Calculated properties

Formula	Symmetry	Case	expt.	Functional	Remark	Result
Al1 As1 Bi1 Ga1	No. 156	-	-	r²SCAN	-	crystal density 5.794 g/cm3; average distance from each atom to its closest neighbor 2.558 angstrom; a-axis lattice constant 4.240 angstrom; c 14.01 angstrom; average distance from the Bi site to its 4 nearest neighbors 2.683 angstrom
calcium palladium oxide Ca₅PdO₆	No. 12	-	-	r²SCAN	-	ratio of bulk modulus to shear modulus 1.63; longitudinal acoustic velocity 7.34 km/s; sound velocity vT (shear mode) 4.27 km/s; mean sound velocity vm 4.73 km/s; θD 595 K; amorphous limit of the lattice thermal conductivity 1.6 W/mK
LaPt₂Au₁₀ intermetallic	No. 69	-	-	r²SCAN	-	unscreened Drude plasma energy 4.50 eV; minimum unscreened ħω_p over polarizations 3.54 eV; localised surface plasmon Q factor (−ε1/ε2) for 633 nm light 0.22; percentage of solar radiation absorbed by an opaque slab 38 %; visible light transmission (VLT) through a 10 nm film 25 %; hyperbolic bandwidth 0.00 eV
SrLaBi intermetallic	No. 139	-	-	r2SCAN+rVV10	-	E_f -0.94 eV per atom
bismuth nickel tin oxide BiNi₂SnO₆	No. 146	(0001) surface plane, Bi termination above 3 O	-	r²SCAN	-	work function 3.86 eV
RbCrV2O7	P2/c	at 300 K	-	r2SCAN+U	-	κ-weighted median phonon group velocity for transport along the most conductive direction 2.1 km/s; κ-weighted median phonon lifetime for transport along the most conductive direction 4.8 ps
Cu2 Fe1 S4 Si1	No. 31	-	ordered moment 2.9 μB (for Fe, give or take 0.1, at 2 K, by neutron diffraction, on a powder)	HSE	-	computed maximum bandgap in the neighbourhood of the Fermi energy 2.132 eV; computed energy gap between occupied and unoccupied states 2.132 eV; maximum site-projected spin moment 3.483 Bohr magnetons
magnesium rhodium germanide Mg₂Rh₃Ge	No. 65	-	-	r²SCAN	-	number of 4d electrons per rhodium atom in filled states 8.7; band center ε_4d − EF of occupied Rh states -2.47 eV; number of 4s electrons per germanium atom in filled states 1.4; band center ε_4s − EF of occupied Ge states -9.73 eV; number of 4p electrons per germanium atom in filled states 2.9; band center ε_4p − EF of occupied Ge states -4.41 eV
cesium lanthanum yttrium oxide Cs₃La₂YO₆	No. 12	-	-	HSE	-	computed electronic band gap 3.95 eV
Cs3 F7 Ge1	No. 127	p-type carriers	-	HSE06+SOC	-	maximum PF/τ at 300 K 35 ×10¹⁰ W/(m K² s); maximum PF/τ at 600 K 45 ×10¹⁰ W/(m K² s); maximum PF/τ at 900 K 46 ×10¹⁰ W/(m K² s)
S2 Sc3 Se2	No. 12	-	-	r²SCAN	-	stiffness matrix element C46 -6.0 GPa
half-Heusler MnIrSb	-	-	saturation moment per atom 1.27 μB (C1_b half-Heusler)	r²SCAN	the magnetic order is undecided	magnetization M 1.15 Bohr magnetons per atom
amorphous MgO-doped HfO₂ (12 mol% MgO)	-	-	-	r2SCAN+rVV10	a learned potential made the glass	harmonic specific heat at 500 K 0.338 J/g·K; harmonic specific heat at 600 K 0.349 J/g·K
Hf4SiC2S	P-6m2	-	-	PET-OMat-S (machine-learned potential)	-	bulk modulus 164 GPa
C₁₈H₁₆CdN₁₄O₂	No. 2	-	-	r2SCAN+rVV10	-	ratio of bulk modulus to shear modulus 3.00; longitudinal acoustic velocity 4.32 km/s; sound velocity vT (shear mode) 2.07 km/s; mean sound velocity vm 2.33 km/s; θD 327 K; amorphous limit of the lattice thermal conductivity 1.0 W/mK
Zr₅₁Si₂₈Ti₁₆P₅ metallic glass	-	-	-	r²SCAN	a learned potential made the glass; this method failed its lab check	total thermal conductivity λ at T = 600 K 7.76 W/mK